Calculated properties

We ran r2SCAN+rVV10 on Ba$_{2}$BiMnS$_{5}$ (Cmc2$_{1}$) and found that its vibrational entropy S$_{vib}$ at T = 50 K is 50.4 J/(mol K), its vibrational entropy S$_{vib}$ at T = 100 K is 130.5 J/(mol K), its vibrational entropy S$_{vib}$ at T = 200 K is 253.8 J/(mol K), its vibrational entropy S$_{vib}$ at T = 298 K is 335.7 J/(mol K), its vibrational entropy S$_{vib}$ at T = 600 K is 487.8 J/(mol K) and its vibrational entropy S$_{vib}$ at T = 1000 K is 601.2 J/(mol K).

We ran DFT-r2SCAN on Zn$_{2}$MnS$_{3}$ (Cc) and found that its vibrational entropy S$_{vib}$ at T = 50 K is 18.6 J/(mol K), its vibrational entropy S$_{vib}$ at T = 100 K is 57.0 J/(mol K), its vibrational entropy S$_{vib}$ at T = 200 K is 127.2 J/(mol K), its vibrational entropy S$_{vib}$ at T = 298 K is 178.8 J/(mol K), its vibrational entropy S$_{vib}$ at T = 600 K is 277.8 J/(mol K) and its vibrational entropy S$_{vib}$ at T = 1000 K is 352.8 J/(mol K).

We ran r2SCAN+U on Cs$_{2}$NaFeF$_{6}$ (Fm$\bar{3}$m) and found that its vibrational entropy S$_{vib}$ at T = 50 K is 33 J/(mol K), its vibrational entropy S$_{vib}$ at T = 100 K is 102 J/(mol K), its vibrational entropy S$_{vib}$ at T = 200 K is 220 J/(mol K), its vibrational entropy S$_{vib}$ at T = 298 K is 306 J/(mol K), its vibrational entropy S$_{vib}$ at T = 600 K is 470 J/(mol K) and its vibrational entropy S$_{vib}$ at T = 1000 K is 595 J/(mol K).

We ran DFT-r2SCAN on half-Heusler NbFeSb and found that its vibrational entropy S$_{vib}$ at T = 50 K is 4.8 J/(mol K), its vibrational entropy S$_{vib}$ at T = 100 K is 22.2 J/(mol K), its vibrational entropy S$_{vib}$ at T = 200 K is 57.9 J/(mol K), its vibrational entropy S$_{vib}$ at T = 298 K is 84.0 J/(mol K), its vibrational entropy S$_{vib}$ at T = 600 K is 134.1 J/(mol K) and its vibrational entropy S$_{vib}$ at T = 1000 K is 171.6 J/(mol K).

We ran DFT-r2SCAN on Pb$_{2}$OClF (Cmme) and found that its vibrational entropy S$_{vib}$ at T = 50 K is 32.5 J/(mol K), its vibrational entropy S$_{vib}$ at T = 100 K is 78.5 J/(mol K), its vibrational entropy S$_{vib}$ at T = 200 K is 144.5 J/(mol K), its vibrational entropy S$_{vib}$ at T = 298 K is 189.0 J/(mol K), its vibrational entropy S$_{vib}$ at T = 600 K is 273.0 J/(mol K) and its vibrational entropy S$_{vib}$ at T = 1000 K is 336.0 J/(mol K).

We ran DFT-r2SCAN on LiRuIn$_{2}$ (Fm$\bar{3}$m) and found that its vibrational entropy S$_{vib}$ at T = 50 K is 16.8 J/(mol K), its vibrational entropy S$_{vib}$ at T = 100 K is 50.4 J/(mol K), its vibrational entropy S$_{vib}$ at T = 200 K is 102.8 J/(mol K), its vibrational entropy S$_{vib}$ at T = 298 K is 138.4 J/(mol K), its vibrational entropy S$_{vib}$ at T = 600 K is 205.2 J/(mol K) and its vibrational entropy S$_{vib}$ at T = 1000 K is 255.6 J/(mol K).

We ran r2SCAN+rVV10 on Ba$_{5}$CaTe$_{6}$ (C2/m) and found that its vibrational entropy S$_{vib}$ at T = 50 K is 116 J/(mol K), its vibrational entropy S$_{vib}$ at T = 100 K is 272 J/(mol K), its vibrational entropy S$_{vib}$ at T = 200 K is 466 J/(mol K), its vibrational entropy S$_{vib}$ at T = 298 K is 582 J/(mol K), its vibrational entropy S$_{vib}$ at T = 600 K is 790 J/(mol K) and its vibrational entropy S$_{vib}$ at T = 1000 K is 942 J/(mol K).

When Y2RuO6 (P21/c) is calculated with DFT-r2SCAN, the vibrational entropy S$_{vib}$ at T = 50 K is 12.6 J/(mol K), the vibrational entropy S$_{vib}$ at T = 100 K is 45.9 J/(mol K), the vibrational entropy S$_{vib}$ at T = 200 K is 117.9 J/(mol K), the vibrational entropy S$_{vib}$ at T = 298 K is 180.0 J/(mol K), the vibrational entropy S$_{vib}$ at T = 600 K is 315.9 J/(mol K) and the vibrational entropy S$_{vib}$ at T = 1000 K is 425.7 J/(mol K).

We ran DFT-r2SCAN on Ca$_{2}$BiInO$_{6}$ (P2$_{1}$/c) and found that its vibrational entropy S$_{vib}$ at T = 50 K is 14 J/(mol K), its vibrational entropy S$_{vib}$ at T = 100 K is 57 J/(mol K), its vibrational entropy S$_{vib}$ at T = 200 K is 147 J/(mol K), its vibrational entropy S$_{vib}$ at T = 298 K is 221 J/(mol K), its vibrational entropy S$_{vib}$ at T = 600 K is 377 J/(mol K) and its vibrational entropy S$_{vib}$ at T = 1000 K is 500 J/(mol K).

We ran DFT-r2SCAN on thiospinel CuFeCr$_{4}$S$_{8}$ and found that its vibrational entropy S$_{vib}$ at T = 50 K is 17 J/(mol K), its vibrational entropy S$_{vib}$ at T = 100 K is 80 J/(mol K), its vibrational entropy S$_{vib}$ at T = 200 K is 227 J/(mol K), its vibrational entropy S$_{vib}$ at T = 298 K is 342 J/(mol K), its vibrational entropy S$_{vib}$ at T = 600 K is 570 J/(mol K) and its vibrational entropy S$_{vib}$ at T = 1000 K is 745 J/(mol K).

We ran DFT-r2SCAN on zinc blende GaN (F$\bar{4}$3m) and found that its vibrational entropy S$_{vib}$ at T = 50 K is 1.2 J/(mol K), its vibrational entropy S$_{vib}$ at T = 100 K is 6.6 J/(mol K), its vibrational entropy S$_{vib}$ at T = 200 K is 19.8 J/(mol K), its vibrational entropy S$_{vib}$ at T = 298 K is 32.0 J/(mol K), its vibrational entropy S$_{vib}$ at T = 600 K is 60.4 J/(mol K) and its vibrational entropy S$_{vib}$ at T = 1000 K is 84.2 J/(mol K). When GaN (P63mc) is measured, the standard entropy is 36.4 J/(mol K) (at 298 K, by low-temperature heat-capacity calorimetry).

When Ba$_{5}$Sb$_{3}$F (I4/mcm) is calculated with r2SCAN+rVV10, the vibrational entropy S$_{vib}$ at T = 50 K is 96.3 J/(mol K), the vibrational entropy S$_{vib}$ at T = 100 K is 210.6 J/(mol K), the vibrational entropy S$_{vib}$ at T = 200 K is 351.9 J/(mol K), the vibrational entropy S$_{vib}$ at T = 298 K is 438.3 J/(mol K), the vibrational entropy S$_{vib}$ at T = 600 K is 594.0 J/(mol K) and the vibrational entropy S$_{vib}$ at T = 1000 K is 708.3 J/(mol K).

We ran DFT-r2SCAN on ScZn2 (P63/mmc) and found that its vibrational entropy S$_{vib}$ at T = 50 K is 8.4 J/(mol K), its vibrational entropy S$_{vib}$ at T = 100 K is 33.6 J/(mol K), its vibrational entropy S$_{vib}$ at T = 200 K is 75.6 J/(mol K), its vibrational entropy S$_{vib}$ at T = 298 K is 103.5 J/(mol K), its vibrational entropy S$_{vib}$ at T = 600 K is 154.5 J/(mol K) and its vibrational entropy S$_{vib}$ at T = 1000 K is 192.3 J/(mol K).

When Mg$_{2}$ZnN$_{2}$ (I4/mmm) is calculated with DFT-r2SCAN, the vibrational entropy S$_{vib}$ at T = 50 K is 4.0 J/(mol K), the vibrational entropy S$_{vib}$ at T = 100 K is 19.5 J/(mol K), the vibrational entropy S$_{vib}$ at T = 200 K is 58.5 J/(mol K), the vibrational entropy S$_{vib}$ at T = 298 K is 93.5 J/(mol K), the vibrational entropy S$_{vib}$ at T = 600 K is 169.0 J/(mol K) and the vibrational entropy S$_{vib}$ at T = 1000 K is 229.5 J/(mol K).

We ran r2SCAN+rVV10 on Pt$_{2}$VS$_{6}$ (P$\bar{1}$) and found that its vibrational entropy S$_{vib}$ at T = 50 K is 21.6 J/(mol K), its vibrational entropy S$_{vib}$ at T = 100 K is 65.7 J/(mol K), its vibrational entropy S$_{vib}$ at T = 200 K is 160.2 J/(mol K), its vibrational entropy S$_{vib}$ at T = 298 K is 234.9 J/(mol K), its vibrational entropy S$_{vib}$ at T = 600 K is 380.7 J/(mol K) and its vibrational entropy S$_{vib}$ at T = 1000 K is 493.2 J/(mol K).

We ran r2SCAN+U on NiGeSbO$_{6}$ (P$\bar{3}$1c) and found that its vibrational entropy S$_{vib}$ at T = 50 K is 7.2 J/(mol K), its vibrational entropy S$_{vib}$ at T = 100 K is 33.3 J/(mol K), its vibrational entropy S$_{vib}$ at T = 200 K is 96.3 J/(mol K), its vibrational entropy S$_{vib}$ at T = 298 K is 154.8 J/(mol K), its vibrational entropy S$_{vib}$ at T = 600 K is 287.1 J/(mol K) and its vibrational entropy S$_{vib}$ at T = 1000 K is 396.0 J/(mol K).

We ran r2SCAN+U on CaV$_{2}$O$_{4}$ (C222$_{1}$) and found that its vibrational entropy S$_{vib}$ at T = 50 K is 2.8 J/(mol K), its vibrational entropy S$_{vib}$ at T = 100 K is 17.5 J/(mol K), its vibrational entropy S$_{vib}$ at T = 200 K is 66.5 J/(mol K), its vibrational entropy S$_{vib}$ at T = 298 K is 113.4 J/(mol K), its vibrational entropy S$_{vib}$ at T = 600 K is 218.4 J/(mol K) and its vibrational entropy S$_{vib}$ at T = 1000 K is 303.8 J/(mol K).

When La2Cr3O12 (Fddd) is calculated with DFT-r2SCAN, the vibrational entropy S$_{vib}$ at T = 50 K is 48 J/(mol K), the vibrational entropy S$_{vib}$ at T = 100 K is 129 J/(mol K), the vibrational entropy S$_{vib}$ at T = 200 K is 275 J/(mol K), the vibrational entropy S$_{vib}$ at T = 298 K is 389 J/(mol K), the vibrational entropy S$_{vib}$ at T = 600 K is 632 J/(mol K) and the vibrational entropy S$_{vib}$ at T = 1000 K is 835 J/(mol K).

When langasite-type Ca$_{3}$Al$_{3}$NbSi$_{2}$O$_{14}$ is calculated with DFT-r2SCAN, the vibrational entropy S$_{vib}$ at T = 50 K is 21 J/(mol K), the vibrational entropy S$_{vib}$ at T = 100 K is 87 J/(mol K), the vibrational entropy S$_{vib}$ at T = 200 K is 244 J/(mol K), the vibrational entropy S$_{vib}$ at T = 298 K is 382 J/(mol K), the vibrational entropy S$_{vib}$ at T = 600 K is 702 J/(mol K) and the vibrational entropy S$_{vib}$ at T = 1000 K is 973 J/(mol K).

We ran DFT-r2SCAN on MgCd$_{2}$O$_{3}$ (Cmc2$_{1}$) and found that its vibrational entropy S$_{vib}$ at T = 50 K is 18.0 J/(mol K), its vibrational entropy S$_{vib}$ at T = 100 K is 47.4 J/(mol K), its vibrational entropy S$_{vib}$ at T = 200 K is 101.4 J/(mol K), its vibrational entropy S$_{vib}$ at T = 298 K is 145.2 J/(mol K), its vibrational entropy S$_{vib}$ at T = 600 K is 238.2 J/(mol K) and its vibrational entropy S$_{vib}$ at T = 1000 K is 312.0 J/(mol K).

We ran r2SCAN+rVV10 on BaMgSe$_{2}$ (Pnma) and found that its vibrational entropy S$_{vib}$ at T = 50 K is 21.6 J/(mol K), its vibrational entropy S$_{vib}$ at T = 100 K is 61.6 J/(mol K), its vibrational entropy S$_{vib}$ at T = 200 K is 118.8 J/(mol K), its vibrational entropy S$_{vib}$ at T = 298 K is 156.4 J/(mol K), its vibrational entropy S$_{vib}$ at T = 600 K is 224.4 J/(mol K) and its vibrational entropy S$_{vib}$ at T = 1000 K is 274.8 J/(mol K).

We ran DFT-r2SCAN on DyPtBi (F$\bar{4}$3m) and found that its vibrational entropy S$_{vib}$ at T = 50 K is 21.0 J/(mol K), its vibrational entropy S$_{vib}$ at T = 100 K is 57.0 J/(mol K), its vibrational entropy S$_{vib}$ at T = 200 K is 103.8 J/(mol K), its vibrational entropy S$_{vib}$ at T = 298 K is 132.9 J/(mol K), its vibrational entropy S$_{vib}$ at T = 600 K is 184.5 J/(mol K) and its vibrational entropy S$_{vib}$ at T = 1000 K is 222.6 J/(mol K).

When BaGdCuSe3 (Cmcm) is calculated with r2SCAN+rVV10, the vibrational entropy S$_{vib}$ at T = 50 K is 36.0 J/(mol K), the vibrational entropy S$_{vib}$ at T = 100 K is 99.6 J/(mol K), the vibrational entropy S$_{vib}$ at T = 200 K is 189.6 J/(mol K), the vibrational entropy S$_{vib}$ at T = 298 K is 246.0 J/(mol K), the vibrational entropy S$_{vib}$ at T = 600 K is 349.2 J/(mol K) and the vibrational entropy S$_{vib}$ at T = 1000 K is 425.4 J/(mol K).

We ran r2SCAN+rVV10 on ordered Rb$_{0.5}$K$_{0.5}$CdP (P$\bar{3}$m1) and found that its vibrational entropy S$_{vib}$ at T = 50 K is 20.1 J/(mol K), its vibrational entropy S$_{vib}$ at T = 100 K is 51.0 J/(mol K), its vibrational entropy S$_{vib}$ at T = 200 K is 93.6 J/(mol K), its vibrational entropy S$_{vib}$ at T = 298 K is 121.2 J/(mol K), its vibrational entropy S$_{vib}$ at T = 600 K is 172.2 J/(mol K) and its vibrational entropy S$_{vib}$ at T = 1000 K is 210.0 J/(mol K).

We ran DFT-r2SCAN on WC-type MoP and found that its vibrational entropy S$_{vib}$ at T = 50 K is 1.2 J/(mol K), its vibrational entropy S$_{vib}$ at T = 100 K is 7.6 J/(mol K), its vibrational entropy S$_{vib}$ at T = 200 K is 25.6 J/(mol K), its vibrational entropy S$_{vib}$ at T = 298 K is 41.2 J/(mol K), its vibrational entropy S$_{vib}$ at T = 600 K is 72.8 J/(mol K) and its vibrational entropy S$_{vib}$ at T = 1000 K is 97.6 J/(mol K).

When Ba$_{3}$Mg$_{2}$Sb$_{4}$ (C2/m) is calculated with r2SCAN+rVV10, the vibrational entropy S$_{vib}$ at T = 50 K is 71.1 J/(mol K), the vibrational entropy S$_{vib}$ at T = 100 K is 171.9 J/(mol K), the vibrational entropy S$_{vib}$ at T = 200 K is 307.8 J/(mol K), the vibrational entropy S$_{vib}$ at T = 298 K is 392.4 J/(mol K), the vibrational entropy S$_{vib}$ at T = 600 K is 547.2 J/(mol K) and the vibrational entropy S$_{vib}$ at T = 1000 K is 661.5 J/(mol K).

We ran r2SCAN+rVV10 on CsFe$_{2}$Se$_{3}$ (Cmcm) and found that its vibrational entropy S$_{vib}$ at T = 50 K is 43.8 J/(mol K), its vibrational entropy S$_{vib}$ at T = 100 K is 100.8 J/(mol K), its vibrational entropy S$_{vib}$ at T = 200 K is 183.6 J/(mol K), its vibrational entropy S$_{vib}$ at T = 298 K is 238.8 J/(mol K), its vibrational entropy S$_{vib}$ at T = 600 K is 340.2 J/(mol K) and its vibrational entropy S$_{vib}$ at T = 1000 K is 415.8 J/(mol K).

When Sr3CoTi2O9 (P-3m1) is calculated with r2SCAN+U, the vibrational entropy S$_{vib}$ at T = 50 K is 15 J/(mol K), the vibrational entropy S$_{vib}$ at T = 100 K is 72 J/(mol K), the vibrational entropy S$_{vib}$ at T = 200 K is 201 J/(mol K), the vibrational entropy S$_{vib}$ at T = 298 K is 309 J/(mol K), the vibrational entropy S$_{vib}$ at T = 600 K is 540 J/(mol K) and the vibrational entropy S$_{vib}$ at T = 1000 K is 723 J/(mol K).

When RbCuO$_{2}$ (Cmcm) is calculated with DFT-r2SCAN, the vibrational entropy S$_{vib}$ at T = 50 K is 15.6 J/(mol K), the vibrational entropy S$_{vib}$ at T = 100 K is 40.4 J/(mol K), the vibrational entropy S$_{vib}$ at T = 200 K is 79.6 J/(mol K), the vibrational entropy S$_{vib}$ at T = 298 K is 108.8 J/(mol K), the vibrational entropy S$_{vib}$ at T = 600 K is 170.4 J/(mol K) and the vibrational entropy S$_{vib}$ at T = 1000 K is 219.2 J/(mol K).

When Ti3Zn3N (Fd-3m) is calculated with DFT-r2SCAN, the vibrational entropy S$_{vib}$ at T = 50 K is 9.1 J/(mol K), the vibrational entropy S$_{vib}$ at T = 100 K is 44.8 J/(mol K), the vibrational entropy S$_{vib}$ at T = 200 K is 121.1 J/(mol K), the vibrational entropy S$_{vib}$ at T = 298 K is 178.5 J/(mol K), the vibrational entropy S$_{vib}$ at T = 600 K is 291.9 J/(mol K) and the vibrational entropy S$_{vib}$ at T = 1000 K is 379.4 J/(mol K).

When ZnMnScS$_{4}$ (Imma) is calculated with DFT-r2SCAN, the vibrational entropy S$_{vib}$ at T = 50 K is 15.4 J/(mol K), the vibrational entropy S$_{vib}$ at T = 100 K is 57.4 J/(mol K), the vibrational entropy S$_{vib}$ at T = 200 K is 140.0 J/(mol K), the vibrational entropy S$_{vib}$ at T = 298 K is 200.2 J/(mol K), the vibrational entropy S$_{vib}$ at T = 600 K is 316.4 J/(mol K) and the vibrational entropy S$_{vib}$ at T = 1000 K is 403.9 J/(mol K).

We ran DFT-r2SCAN on ZnTa$_{2}$O$_{6}$ (P321) and found that its vibrational entropy S$_{vib}$ at T = 50 K is 10.8 J/(mol K), its vibrational entropy S$_{vib}$ at T = 100 K is 41.4 J/(mol K), its vibrational entropy S$_{vib}$ at T = 200 K is 111.6 J/(mol K), its vibrational entropy S$_{vib}$ at T = 298 K is 172.8 J/(mol K), its vibrational entropy S$_{vib}$ at T = 600 K is 306.9 J/(mol K) and its vibrational entropy S$_{vib}$ at T = 1000 K is 415.8 J/(mol K).